According to DFT (LDA), ZnPS₃ in C2/m (remark: without LO-TO splitting) has a highest zone-center phonon frequency of 561 cm⁻¹. Measurements on ZnPS3 (C2/m) find a highest zone-centre phonon of 578 cm⁻¹ (at room temperature, by Raman spectroscopy, on a single crystal).
According to DFT-r2SCAN, V₃GeC in Cmcm has a percent change of axes for 1 percent of volume (a) of 0.26, a percent change of axes for 1 percent of volume (b) of 0.52 and a percent change of axes for 1 percent of volume (c) of 0.22.
According to HSEsol, skutterudite CoAs₃ in Im3̄ has a bulk modulus of 137 GPa. In the lab, it shows a bulk modulus of 101 GPa (skutterudite).
At the DFT-r2SCAN level, Sr3EuRhO6 in R-3c shows a mean Bader basin volume (Sr) of 16.3 Å³, a mean Bader basin volume (Eu) of 15.9 Å³, a mean Bader basin volume (Rh) of 11.4 Å³ and a mean Bader basin volume (O) of 13.8 Å³.
According to DFT-r2SCAN, MnRb₃H₈ in P6₃mc has an effective density of valence states at 300 K of 7.4e+20 per cm³, a distance to the next valence band of its spin of 0.48 eV and a distance to the valence top of the other spin of 0.00 eV.
At the DFT-r2SCAN level, AuPtCaSr in Amm2 shows an interband ε2 (0.5 eV) of 14, an interband ε2 (0.75 eV) of 9.5, an interband ε2 (1 eV) of 12, an interband ε2 (1.25 eV) of 6.5, an interband ε2 (1.5 eV) of 9.8 and an interband ε2 (2 eV) of 13.
According to mTASK, rocksalt SnTe in Fm3̄m (on the r2SCAN+rVV10 structure) has a calculated band gap of 0.39 eV. In the lab, it shows a band gap of 0.18 eV.
At the PBEsol+DMFT at 600 K with a fixed double counting level, Fe₂ThB₂ in P6₂22 shows a magnetic ions' share of the states at the poorer edge of the gap by DMFT, taken as 0 if there is no gap or a wide band sets it of 0.00 %.
According to GW (G0W0@r2SCAN), SnCdPb₂S₄ in R3̄m has a calculated band gap of 0.77 eV.
According to DFT-HSE06, a neutral V vacancy (site 5 of 6) in V14WMo in Cmmm (32-atom cell) has a density of states within about 0.4 eV of the Fermi level of 1.064 states/eV per atom.
At the r2SCANh level, La₃S₄ in I4̄3d shows a formation energy of -2.51 eV per atom. In experiments on it, the formation enthalpy is -401 kcal/mol (298 K).
At the r2SCAN+D3(BJ) level, a neutral Ag-site vacancy (V_{Ag}) (site 1 of 2) in AlAg₃Au₄ in P4/mmm (32-atom cell) shows a density of states within about 0.4 eV of the Fermi level of 0.274 states/eV per atom.